Within r2SCAN+rVV10, ZrTa2S7 [P21/m] is found to have a magnetic moment of 0.00 μB per atom. Holes in As2 Sr2 Zn1 [Cmc2_1, No. 36] was studied in HSE06 + SOC, where its Seebeck coefficient at 600 K (doping 1e+18 per cm³) equals 524 μV/K, its Seebeck coefficient at 600 K (doping 1e+19 per cm³) equals 330 μV/K, its Seebeck coefficient at 600 K (doping 1e+20 per cm³) equals 167 μV/K and its Seebeck coefficient at 600 K (doping 1e+21 per cm³) equals 64 μV/K. Au5Zn4Si [P4/mmm] was studied in GGA-PBEsol, where its volume equals 15.5 Å³ per atom. Within r2SCAN shifted to the HSE06 gap, Cd1 Mg1 O4 Pb1 [Imma, No. 74] is found to have a refractive index at long wavelengths of 2.10, an electronic permittivity of 4.39, a refractive index at 589 nm of 2.31, a birefringence at long wavelengths of 0.107, a birefringence at 589 nm of 0.042 and an onset of direct absorption at 1 per μm of 2.19 eV. Within r²SCAN, In migration by the interstitial mechanism in SiC (4H, charge +1) (remark: this method missed its lab check) is found to have a migration barrier (within the (0 0 1) plane) of 3.24 eV. Within spin-polarised G0W0 from HSE06 (with r2SCAN+U's spin-orbit coupling added), Hg1 Ni3 O8 Sb1 [R-3m, No. 166] (start: HSE06) is found to have a band gap by G0W0 from HSE06 with spin-orbit coupling of 1.69 eV, a splitting of the conduction edge between the spins by G0W0 from HSE06 with spin-orbit coupling of 0.23 eV and a margin from the conduction edge up to the lowest empty d level by G0W0 from HSE06 with spin-orbit coupling of 0.00 eV. Within r2SCAN+rVV10, C21H17AsO [P21] is found to have an electron effective mass of 6.00 electron masses. Within r²SCAN, Gd5 Lu3 O12 [I2_12_12_1, No. 24] (T/K = 300) is found to have a lattice thermal conductivity (a) of 10 W/(m K), a lattice thermal conductivity (b) of 10 W/(m K) and a lattice thermal conductivity (c) of 9.9 W/(m K). Within r²SCAN, Al1 Ti2 Zn1 [P4/mmm, No. 123] is found to have a phonon-limited resistivity at 300 K of 27.3 μΩ cm. Ga1 In5 N6 [C222, No. 21] was studied in PET-MAD-S 1.6 (machine-learned potential), where its bulk modulus equals 146 GPa. Electrons in InGa2As3 [Cc] was studied in r2SCAN + SOC (remark: The undoped crystal's own electrons and holes change the coefficient by 10 μV/K or more up to 10¹⁸ per cm³ at 900 K, and the second set's often at heavier doping and lower temperature too. Those values hang on the gap, and on giving electrons and holes the same relaxation time. r2SCAN usually makes a gap too narrow. HSE06 gives these bands a gap of 0.91 eV), where its highest power factor over relaxation time (with a coefficient of at least 100 microvolt per K, 600 K) equals 2.1 ×10¹⁰ W/(m K² s). K3LiIrO4 [C2/c] was studied in HSE, where its electronic permittivity equals 3.24, its refractive index equals 1.80, its birefringence equals 0.175, its reflectance below the gap equals 0.082 and its electronic polarisability equals 15.0 Å³ per formula unit. Within r²SCAN, La3 Ni2 Sn7 [Cmmm, No. 65] is found to have a field gradient Vzz (Ni) of -2.20 ×10²¹ V/m², a field gradient's asymmetry (Ni) of 0.25, a quadrupole coupling size (Ni) of 8.64 MHz and a highest NQR line (Ni) of 4.36 MHz. Within r²SCAN, Al3 Ca2 Zn4 [Cmce, No. 64] is found to have a colour CIELAB (L*) of 87, a colour CIELAB (a*) of 0.00, a colour CIELAB (b*) of 3 and a colour CIELAB (C*) of 3. Within HSE, M-Nb2O5 [I4/mmm, No. 139] (uniaxial strain ∥ [110]: +1%) is found to have a volume of 14.1 Å³ per atom. In experiments on unstrained Nb2O5 (I4/mmm), the volume is 14.29 Å³/atom (diffraction). Electrons in As2 Dy2 Ni1 [P6_3/mmc, No. 194] was studied in r2SCAN + SOC (remark: The undoped crystal's own electrons and holes change the coefficient by 10 μV/K or more up to 10²¹ per cm³ at 300 K, up to 10²¹ at 600 K and up to 10²¹ at 900 K, and the second set's often at heavier doping and lower temperature too. Those values hang on the overlap, and on giving electrons and holes the same relaxation time. r2SCAN can close a real gap. In the DFT code and without spin-orbit coupling, HSE06 gives these bands no gap), where its highest power factor over relaxation time (300 K) equals 3.3 ×10¹⁰ W/(m K² s), its highest power factor over relaxation time (600 K) equals 8.1 ×10¹⁰ W/(m K² s) and its highest power factor over relaxation time (900 K) equals 12 ×10¹⁰ W/(m K² s).